F4H3Na in R32 was studied in r²SCAN, where its optical dielectric constant equals 1.66, its min ω_opt(Γ) equals 75 cm^-1 and its highest zone-centre vibrational frequency including the LO shift equals 2931 cm^-1. Within r²SCAN, WMo2Te2O15 in P1 is found to have an optical dielectric constant of 6.14, a lowest optical phonon frequency of 46 cm^-1, a highest zone-centre vibrational frequency including the LO shift of 1021 cm^-1, a maximum principal value of the molybdenum Born effective charge tensor of 10.26 e and a refractive index for light polarised along the slowest principal axis of 2.53. Within r²SCAN, B2KO6P in Cc is found to have an optical dielectric constant of 2.20. KSrSb in P4/nmm was studied in r²SCAN, where its optical dielectric constant equals 7.19, its min ω_opt(Γ) equals 55 cm^-1, its highest zone-centre vibrational frequency including the LO shift equals 163 cm^-1 and its average frequency of the IR-active modes equals 84 cm^-1. Al2BeSe4 in Fd-3m was studied in r²SCAN, where its optical dielectric constant equals 6.77. TiO2 (titanium dioxide) in C2/m was studied in GGA-PBEsol, where its optical dielectric constant equals 6.90, its min ω_opt(Γ) equals 58 cm^-1, its highest zone-centre vibrational frequency including the LO shift equals 793 cm^-1, its maximum principal value of the titanium Born effective charge tensor equals 7.51 e and its refractive index for light polarised along the slowest principal axis equals 2.82. In experiments on TiO2 (P42/mnm), the electronic permittivity is 6.34 (average over crystal directions). cubic perovskite cesium calcium fluoride was studied in r²SCAN, where its optical dielectric constant equals 2.27, its lowest optical phonon frequency equals 95 cm^-1 and its frequency of the highest phonon mode equals 454 cm^-1. Bi2F8O4Pb5 in P-1 was studied in r²SCAN, where its optical dielectric constant equals 3.94. Within r²SCAN, As2OsPdSe2 in P21 is found to have an optical dielectric constant of 27.35. Within r²SCAN, Sc2Se4Sr in P2/m is found to have an optical dielectric constant of 6.51. Within r²SCAN, rock-salt potassium fluoride is found to have an optical dielectric constant of 1.94, a lowest optical phonon frequency of 193 cm^-1, a highest zone-centre vibrational frequency including the LO shift of 324 cm^-1 and a dielectric factor 1/ε∞ − 1/ε0 in the Fröhlich coupling of 0.333. Experimentally, it has an electronic permittivity of 1.85 (square of refractive index). RbBr3 (rubidium tribromide) in P4/mmm was studied in r²SCAN, where its optical dielectric constant equals 4.71. AgAuH2S2 in P2/c was studied in r²SCAN, where its optical dielectric constant equals 4.93. Within r²SCAN, rock-salt silver bromide in Fm-3m is found to have an optical dielectric constant of 5.32. Experimentally, it has an electronic permittivity of 4.6 (table mostly at 300 K). Within r²SCAN, BeN2Th in Cmc21 is found to have an optical dielectric constant of 6.68. Within r²SCAN, Br2GeI2Rb2 in Fmm2 is found to have an optical dielectric constant of 4.79.